Calculations on FeAgZn6 in P4/mmm, tetragonal with r2SCAN yield a modulus of elasticity in shear of 38.0 GPa, a Young's modulus (Y) of 102 GPa, a lateral contraction ratio ν of 0.34, a crystallographic density Dx of 8.26 g/cm³, a bulk modulus B of 109 GPa and a Ranganathan–Ostoja-Starzewski anisotropy index of 1.3.
Calculations on Hf2NiRu in P4/mmm with r2SCAN yield a formation enthalpy of -0.60 eV/atom.
Calculations on a substitutional Bi impurity at the Te site in Ag2HgGeS3Te in Cm, monoclinic (substituted fraction x = 1/4) with PBEsol (remark: doubtful: it includes the strain energy of another functional's geometry) yield a ΔE_sub of 0.79 eV.
Calculations on a substitutional N impurity at the O site in Cd2ZnO3 in Imm2, orthorhombic (site 2b, x/a = 0, y/b = 0.5, z/c = 0.72) with r2SCAN with HSE06 band edges (remark: further charges may be stable) yield a N_unpaired (q = +2) of 1, a N_unpaired (q = +1) of 2 and a N_unpaired (q = 0) of 1.
With r2SCAN, we obtain for a neutral Cs-site vacancy in Cs2AuAs in Cmcm, orthorhombic (32-atom supercell) an average nearest-neighbor outward relaxation at the defect site of -0.062 Å and a displacement d_max of the most displaced host atom of 0.667 Å.
With r2SCAN, we obtain for Sr2RhSi3 in Fmmm, orthorhombic an elastic stiffness C44 of 31.2 GPa, an elastic stiffness C55 of 44.1 GPa and an elastic stiffness C66 of 31.8 GPa.
With r2SCAN, we obtain for the (001) surface of ZnUO4 in Pbcn a surface ionization energy of 6.66 eV.
Calculations on CaBiO3 in R3, rhombohedral (at 600 kelvin) with r2SCAN yield a median mean free path Λ of thermal energy carriers of 25 nm, a median phonon group velocity (heat-carrying modes) of 2.4 km s⁻¹ and a κ-weighted median phonon relaxation time of 8.2 ps.
Calculations on Y2ZnGa2 in C2/m, monoclinic with r2SCAN yield an average QTAIM charge of Y of 1.55 e, an average QTAIM charge of Zn of -0.60 e and an average QTAIM charge of Ga of -1.25 e.
With vdW-DF2, we obtain for FeCo4Pt6Rh in Pmm2, orthorhombic an electronic density of states near the Fermi level (within about 0.4 eV) of 1.215 states/eV per atom, a spin polarization near the Fermi level of -33.74 % and a largest on-site spin moment of 2.812 μB.
With r2SCAN with HSE06 band edges, we obtain for O vacancy in Bi3Ga5O12 in Ia-3d (remark: further charges may be stable) a zero-phonon line for hole capture in charge state +1 of 2.29 eV, a Franck-Condon shift dFC for capture of a hole by a center of charge +1 of 1.45 eV, a mean phonon energy Eph for capture of a hole by the +1 charge state of 34 meV, a Huang–Rhys factor S (lower bound, hole capture, q = +1) of 42.7, a classical activation energy for non-radiative capture of a hole by the defect with charge +1 of 0.12 eV and a luminescence peak if a centre of charge +1 captures a hole radiatively of 0.83 eV.
With r2SCAN+rVV10, we obtain for C3H12N12O3 in P-1, triclinic a minimum H–N interatomic distance of 1.01 Å, a minimum C–H interatomic distance of 1.09 Å, a minimum O–N interatomic distance of 1.24 Å, a dNN(N–N) of 1.29 Å and a minimum C–N interatomic distance of 1.33 Å.
Calculations on ScTaNi4Ga2 in P-6m2, hexagonal with N12 (remark: doubtful: it includes the strain energy of another functional's geometry) yield a formation enthalpy of -0.52 eV/atom.
With r2SCAN+rVV10, we obtain for C7H6AuCl3N2 in Cc, monoclinic a convex hull distance ΔE_hull of 261 meV atom⁻¹, a cohesive energy per atom of 4.62 eV/atom, a crystallographic density Dx of 2.77 g/cm³ and a ΔEf with SOC of -0.130 eV/atom.
With r2SCAN, we obtain for MgZn2Se3 in Cmc21, orthorhombic (temperature: 300) a phonon thermal conductivity along the c axis at 300 K from r2SCAN Boltzmann transport calculations of 12.80 W/(m K). As measured, MgZn2Se3 (alloy, P63mc) has a thermal conductivity of 2.287 W/(m K) (295 K, photopyroelectric calorimetry).
Calculations on Ti6PdZn in Pm-3 with optB88-vdW yield a theoretical band gap Eg of 0.00 eV.
With r2SCAN, we obtain for CuAg8Zn2 in C2/m, monoclinic an average interband ε₂ between 800 and 2500 nm of 13.
Calculations on Ti6GaSi in P-6m2 with PET-OMat-S (machine-learned potential) yield a lowest zone-center optical phonon frequency (negative if imaginary) of 112.4 cm^-1.
Calculations on Sr2Sb2O2S3 in C2/m, monoclinic with PBEsol yield a transverse sound velocity vt of the polycrystalline aggregate of 2.360 km s⁻¹ and a Debye temperature from elastic constants of 282.2 K.
Calculations on Cu4CrTe4 in I-42m, tetragonal with r2SCAN yield an average QTAIM charge of Cu of 0.19 e, an average QTAIM charge of Cr of 0.91 e and an average QTAIM charge of Te of -0.42 e.
With HSE06, we obtain for a substitutional N impurity at the O site in SiO2 in Cc, monoclinic (position 4a, x/a = 0.44, y/b = 0.44, z/c = 0.02) a (+1/0) charge transition level above the VBM of 1.20 eV, a (+1/0) charge transition level below the CBM of 6.30 eV, a (0/-1) charge transition level above the VBM of 3.75 eV and a (0/-1) charge transition level below the CBM of 3.75 eV.
Calculations on LaAlSi in P-6m2, hexagonal with r2SCAN yield a lowest zone-center optical phonon frequency (negative if imaginary) of 95.09 cm^-1.
Calculations on C2H5CuO4P in P21/c, monoclinic with r2SCAN+rVV10 yield a Curie-Weiss temperature θCW of -0.48 K.
Calculations on CaNi2Sb in R-3m, rhombohedral with r2SCAN yield a number of 3d electrons per nickel atom in filled states of 9.1, a centroid of the occupied Ni 3d PDOS (EF = 0) of -1.72 eV, a number of 5s electrons per antimony atom in filled states of 1.6, a centroid of the occupied Sb 5s PDOS (EF = 0) of -10.68 eV, a number of 5p electrons per antimony atom in filled states of 4.1 and a centroid of the occupied Sb 5p PDOS (EF = 0) of -4.07 eV.